Q: What does r2SCAN+rVV10 give for AcBr₆KNa₂ in R3, no. 146?
A: The mean electron effective mass is 0.38 electron masses.

Task: estimate the r2SCAN result for CNi₃W₃ in Fd3̄m, no. 227.
Answer: volume 11.9 Å³ per atom

Task: estimate the r2SCAN result for AlPt₅Ti₄ in P4/mmm, no. 123.
Answer: field gradient Vzz (Al) -1.59 ×10²¹ V/m², field gradient's asymmetry (Al) 0.00, quadrupole coupling size (Al) 5.63 MHz and highest NQR line (Al) 1.69 MHz

Q: What does r2SCAN+rVV10 give for an isolated sheet of MoNbS₄ (biaxially strained in plane by +2%)?
A: The work function is 6.24 eV.

When RbAu (Pm-3m) is measured, the volume is 34.64 Å³/atom (diffraction).
Q: What does HSE06 give for RbAu in Fm-3m?
A: The volume is 45.6 Å³ per atom.

Q: What does r2SCAN+rVV10 shifted to the HSE06 gap give for F₅O₂Pb in P1̄, no. 2?
A: The refractive index at 589 nm (at 44° from a) is 1.51, the refractive index at 589 nm (at 21° from b) is 1.78 and the refractive index at 589 nm (at 28° from c) is 2.12.

Q: What does r2SCAN give for the neutral Ta vacancy (Vac_Ta) (next to 6 Ge, 7 Ta and 1 V) in Ge₆Ta₉V in Amm2, no. 38 (32-atom cell, chemical potentials of the pure elements)?
A: The formation energy is 0.87 eV.

Q: What does r2SCAN give for FeIn₄Y in Cmcm, no. 63?
A: The volume is 22.6 Å³ per atom.

Q: What does r2SCAN give for Au2ZrGa in I4/mmm?
A: The mean Bader basin volume (Au) is 21.7 Å³, the mean Bader basin volume (Zr) is 13.6 Å³ and the mean Bader basin volume (Ga) is 15.6 Å³.

Q: What does r2SCAN give for CuGe₃Sr₂ in Fmmm, no. 69?
A: The reflectance (450 nm) is 46 %, the reflectance (550 nm) is 43 %, the reflectance (633 nm) is 42 % and the reflectance (650 nm) is 42 %.

Task: estimate the HSE06 result for AlBr₄Tl in P2/c, no. 13.
Answer: calculated least direct gap 4.96 eV, calculated band gap with spin-orbit coupling 4.62 eV and calculated least direct gap with spin-orbit coupling 4.62 eV

Q: What does r2SCAN shifted to the HSE06 gap give for AlNa₄S₈Sc₃ in R3̄m, no. 166?
A: The calculated onset above band gap is 0.43 eV, the onset of direct absorption at 10 per μm is 3.55 eV, the direct absorption at 589 nm is 0.00 per μm and the efficiency of an ideal solar cell 0.5 μm thick by direct absorption is 6.9 %.

Q: What does HSE06 give for TlF3 in Pnma?
A: The electronic permittivity is 3.11, the refractive index is 1.76, the birefringence is 0.074, the reflectance below the gap is 0.076 and the electronic polarisability is 4.94 Å³ per formula unit.

Task: estimate the r2SCAN+rVV10 result for CdZn2BeS4 in I-42m.
Answer: net magnetic moment 0.00 μB per atom

Q: What does r2SCAN+rVV10 with HSE06 band edges give for a cubic NaCl (110)/monoclinic LaTaO₄ (100) stack?
A: The valence offset (film less substrate) is -0.348 eV and the conduction offset (film less substrate) is 1.34 eV.

Task: estimate the r2SCAN result for CaF₈HfLi₂ in I4̄, no. 82.
Answer: electrons per atom (filled shells, Hf 5d) 1.4, band centre from the valence band top (filled shells, Hf 5d) -2.79 eV, electrons per atom (filled shells, F 2p) 5.7 and band centre from the valence band top (filled shells, F 2p) -1.46 eV

Q: What does PET-MAD-S 1.6 (machine-learned potential) give for Ni3C in P6322 (+2.25% biaxial strain in the (10-10) plane)?
A: The energy relative to the unstrained cell is 8.288 meV/atom and the mean in-plane stress, positive in tension is 6.212 GPa.

Q: What does r2SCAN give for AsInPd₆ in P4/mmm, no. 123?
A: The permittivity at 633 nm (ε1) is -5.6 and the permittivity at 633 nm (ε2) is 36.

Q: What does PBEsol give for CdPb₃Se₂Te₂ in R3̄m, no. 166 (under biaxial strain of -0.75% in the (112̄0) plane)?
A: The calculated smallest direct gap is 0.674 eV.

Q: What does r2SCAN+rVV10 give for Pm-3m TmAu(110) on P-4m2 InGaAs2(100) [zincblende (110)] (remark: this method failed a lab check: work of separation)?
A: The work of separation is 1.78 J/m².

Q: What does r2SCAN give for BaMg₃Sn₂ in C2/m, no. 12?
A: The absorption of a small sphere in water (400 to 700 nm) is 11 μm²/μm³ and the absorption of a small sphere in water (700 to 1350 nm) is 3.7 μm²/μm³.

Experiment gives S2Ta (Fmm2) a volume of 35.06 Å³/atom (diffraction).
Q: What does vdW-DF3-opt1 give for 4Hb-S₂Ta?
A: The volume is 18.7 Å³ per atom.

Q: What does r2SCAN give for CrN₂ in P6̄m2, no. 187?
A: The largest Pockels coefficient is 0.57 pm/V, the largest n3r is 54.3 pm/V and the largest n3r over the permittivity along the field is 2.56 pm/V.

Task: estimate the r2SCAN result for Au₅Sc₄Sr in P4/mmm, no. 123 (remark: metallic, and in good metals electrons carry most of the heat).
Answer: bulk over shear modulus 2.69, longitudinal sound speed 3.78 km/s, transverse sound speed 1.88 km/s, mean sound speed 2.11 km/s, Debye temperature 229 K and minimum lattice thermal conductivity 0.56 W/(m K)

Task: estimate the HSE06+SOC result for chalcopyrite As₂SnZn.
Answer: undoped Seebeck coefficient (600 K) -430 μV/K and undoped Seebeck coefficient (900 K) -276 μV/K

Task: estimate the r2SCAN result for GaNi₂RuSc₄ in R3̄m, no. 166.
Answer: reflectance (450 nm) 43 %, reflectance (550 nm) 41 %, reflectance (633 nm) 38 % and reflectance (650 nm) 38 %

Task: estimate the r2SCAN+SOC result for Cl₈In₂KTl in I4̄, no. 82.
Answer: r2SCAN gap with the coupling 3.86 eV

Q: What does HSE06 give for GaNb4Te4Se4 in F-43m?
A: The sizes of the largest moments within atomic spheres (Nb) is 0.27 μB.

Q: What does PBEsol give for Br₆Ca₂KNa in R3, no. 146?
A: The mean electron effective mass is 0.34 electron masses.

Q: What does r2SCAN+rVV10 give for I₃NbSe in C2/c, no. 15?
A: The electron density of states mass is 5.0 m_e, the effective density of conduction states at 300 K is 2.8e+20 per cm³, the distance to the next conduction band is 0.01 eV, the hole mass is 2.6 m_e, the hole density of states mass is 3.2 m_e and the effective density of valence states at 300 K is 1.4e+20 per cm³.

Task: estimate the r2SCAN result for the (111) surface plane of Mo₃TcV₄ in Pmmm, no. 47.
Answer: work function 4.05 eV

Q: What does HSE06 give for H in an interstitial position (Hᵢ) in Ag₂CdS₃SeSn in Cm, no. 8?
A: The transition level above valence band (+1/0) is 1.11 eV and the transition level below conduction band (+1/0) is 0.02 eV.